First-principles data

## orthorhombic TiSm2O5 (space group Pnma)
r2SCAN results
remark: without LO-TO splitting
highest-frequency Γ mode without LO–TO splitting: 852 cm^-1

## monoclinic UHgCl4 (space group C2/c)
r²SCAN+rVV10 results
VB effective density of states at 300 K: 2.5e+20 cm⁻³
spacing between the uppermost valence band and the next one of like spin: 0.15 eV
energy offset to the valence-band maximum of the other spin channel: 0.00 eV

## orthorhombic Bi2CaO4 (space group Imma)
r2SCAN results
modulus of rigidity: 23.0 GPa
elastic modulus: 64.5 GPa
Poisson's ratio (μ): 0.40
crystallographic density Dx: 7.30 g/cm^3
modulus of hydrostatic compression: 110 GPa
A^U: 0.28

## Sc3Zr4Al (space group Immm)
r2SCAN results
ħω_p (intraband, unscreened): 2.90 eV
lowest unscreened intraband plasma energy over electric-field directions: 2.09 eV
lowest plasmon energy ħω_pl: 14.92 eV
solar absorptance αs (opaque): 41 %
T_lum (film thickness 10 nm): 19 %
spectral extent of optical hyperbolicity: 0.00 eV

## a-Al2O3 with a largely disordered OsPb overlayer
r2SCAN results
remark: a learned potential made the glass; this method failed its lab check
gate electrode EWF: 3.913 eV

## tetragonal Rh5Ru (space group P4/mmm)
r2SCAN results
ρλ figure of merit along the worst transport axis: 5.97 ×10⁻¹⁶ Ω m²

## cubic MnZn3Te4 (space group P-43m)
r²SCAN+rVV10 results
F_vib(50 K): 22 meV atom⁻¹
F_vib(100 K): 16 meV atom⁻¹
F_vib(200 K): -10 meV atom⁻¹
F_vib(298 K): -47 meV atom⁻¹
F_vib(600 K): -205 meV atom⁻¹
F_vib(1000 K): -475 meV atom⁻¹

## triclinic VTi2Mg3N6 (space group P-1)
HSE06 results
calculated Eg: 1.39 eV

## monoclinic Dy2O3 (space group C2/m), Nd dopant on a Dy site (NdDy), Wyck. 4i, x/a = 0.14, y/b = 0, z/c = 0.49
r²SCAN with HSE06 band edges results
remark: further charges may be stable
E_ZPL (electron capture, initial charge +1): 4.90 eV
relaxation energy for electron capture in charge state +1: 1.08 eV
mean phonon energy of the q → q − 1 electron-capture transition with q = +1: 52 meV
Huang–Rhys factor (lower bound) for electron capture in the +1 charge state: 20.8
classical nonradiative multiphonon (NMP) barrier for electron capture in charge state +1: 3.35 eV
peak emission energy Eem for electron capture at charge +1 (if radiative): 3.81 eV

## trigonal Hg3SiSe2F6 (space group P-3m1)
r²SCAN+rVV10 results
electron occupation of the 2p subshell per fluorine atom: 5.7
barycentre of the filled part of the F 2p band referenced to the valence band edge Ev: -2.07 eV

## orthorhombic CuTe(001)/monoclinic HfO2(111)
r²SCAN+rVV10 results
shortest nearest-neighbor distance across the interface: 3.21 Å
interface dipole barrier: -0.546 eV

## tetragonal Al4AgPt3Y2 (space group P-4m2)
r2SCAN results
reflectivity (450 nm): 52 %
reflectivity (550 nm): 60 %
reflectivity (633 nm): 64 %
reflectivity (650 nm): 65 %

## Fe4AuAl5 (space group P4/mmm)
r2SCAN results
calculated band gap with SOC: 0.00 eV

## W3Cr (space group Fm-3m)
RPA@PBEsol results
remark: doubtful: it includes the strain energy of another functional's geometry
formation energy: 0.08 eV atom⁻¹

## rhombohedral Ba3InB3O9 (space group R-3), p-type carriers
r²SCAN+SOC results
remark: The holes are so heavy that they may hop rather than move in bands, which the calculation assumes
peak thermoelectric power factor per relaxation time at 300 K: 7.8 ×10¹⁰ W/(m K² s)
peak thermoelectric power factor per relaxation time at 600 K: 7.9 ×10¹⁰ W/(m K² s)
peak thermoelectric power factor per relaxation time at 900 K: 7.4 ×10¹⁰ W/(m K² s)

## tetragonal Mo2W3Nb (space group P4/mmm)
r2SCAN results
electronic DOS in a window of about ±0.4 eV centered on the Fermi energy: 0.451 states/eV per atom

## tetragonal CuBaTeF (space group P4/nmm)
HSE06 results
calculated direct gap Eg^dir: 1.94 eV
observed: band gap 2.3 eV

## trigonal AlFeVC (space group P-3m1)
r2SCAN results
electron occupation of the 2p subshell per carbon atom: 3.3
C 2p-band center vs. EF (occupied states): -5.27 eV

## triclinic BaAl2P4O14 (space group P-1), conduction-band electrons
r²SCAN+SOC results
Seebeck coefficient (1e+18 cm⁻³ doping, 900 K): -583 uV/K
Seebeck coefficient (1e+19 cm⁻³ doping, 900 K): -385 uV/K
Seebeck coefficient (1e+20 cm⁻³ doping, 900 K): -196 uV/K
Seebeck coefficient (1e+21 cm⁻³ doping, 900 K): -48 uV/K

## tetragonal CrBa3O5 (space group P4/ncc)
r²SCAN+U results
magnetic moment per atom: 0.00 μ_B/atom

## tetragonal SnSr4Te5 (space group I4/mmm)
r²SCAN+SOC results
remark: The undoped crystal's own electrons and holes change the coefficient by 10 μV/K or more up to 10¹⁸ per cm³ at 900 K, and the second set's often at heavier doping and lower temperature too. Those values hang on the gap, and on giving electrons and holes the same relaxation time. r2SCAN usually makes a gap too narrow. HSE06 gives these bands a gap of 1.07 eV
intrinsic Seebeck coefficient along the a axis at 600 K: 28 uV/K
intrinsic Seebeck coefficient along the a axis at 900 K: -20 uV/K

## tetragonal HfSc2SrO6 (space group P4/mmm)
HSEsol results
calculated Eg: 2.81 eV

## hexagonal Ga4Ag6Sr (space group P-6m2)
r2SCAN results
formation energy: -0.15 eV atom⁻¹

## calciotantite (Ta4CaO11), Hf dopant on a Ta site (HfTa) (site 2 of 2), substituted fraction x = 1/8
r²SCAN+D3(BJ) results
substitution energy E_sub: 1.10 eV

## tetragonal BiPd5Se (space group P4/mmm)
r2SCAN results
interband part of Im ε(ω) at a photon energy of 0.5 eV: 32
interband part of Im ε(ω) at a photon energy of 0.75 eV: 26
interband part of Im ε(ω) at a photon energy of 1 eV: 27
interband part of Im ε(ω) at a photon energy of 1.25 eV: 30
interband part of Im ε(ω) at a photon energy of 1.5 eV: 33
interband part of Im ε(ω) at a photon energy of 2 eV: 21

## Zr2RuRh (space group Fm-3m)
PET-OMat-S (machine-learned potential) results
frequency of the lowest Γ-point optical mode (negative values denote imaginary frequencies): 121.5 cm^-1

## rhombohedral Na2SnO6H6 (space group R-3), conduction-band electrons
r²SCAN+SOC results
Seebeck coefficient (1e+18 cm⁻³ doping, 900 K): -535 uV/K
Seebeck coefficient (1e+19 cm⁻³ doping, 900 K): -339 uV/K
Seebeck coefficient (1e+20 cm⁻³ doping, 900 K): -157 uV/K

## tetragonal ZnAgBaAs2 (space group I-4m2)
r2SCAN results
remark: metallic, and in good metals electrons carry most of the heat
Pugh's ratio B/G: 2.94
longitudinal sound velocity: 3.48 km s⁻¹
transverse sound velocity: 1.68 km s⁻¹
average sound velocity: 1.89 km s⁻¹
Debye temp.: 197 K
theoretical minimum κL: 0.47 W/mK

## Ba2Ca3Si7 (space group P-62m)
r2SCAN results
density of electronic states at εF: 0.24 per eV per atom

## monoclinic GeSiS3 (space group P21/c)
r²SCAN+rVV10 results
average Bader charge of Ge: 0.93 e
average Bader charge of Si: 2.68 e
average Bader charge of S: -1.20 e

## triclinic C8H18N3OP (space group P-1)
r²SCAN+rVV10 results
electron occupation of the 2p subshell per carbon atom: 2.9
barycentre of the filled part of the C 2p band referenced to the valence band edge Ev: -4.37 eV
electron occupation of the 1s subshell per hydrogen atom: 0.6
barycentre of the filled part of the H 1s band referenced to the valence band edge Ev: -4.81 eV
electron occupation of the 3p subshell per phosphorus atom: 1.4
barycentre of the filled part of the P 3p band referenced to the valence band edge Ev: -5.89 eV

## Ti5NbSn3 (space group P63/mcm)
r2SCAN results
largest on-site spin moment (sphere-integrated): 0.66 Bohr magnetons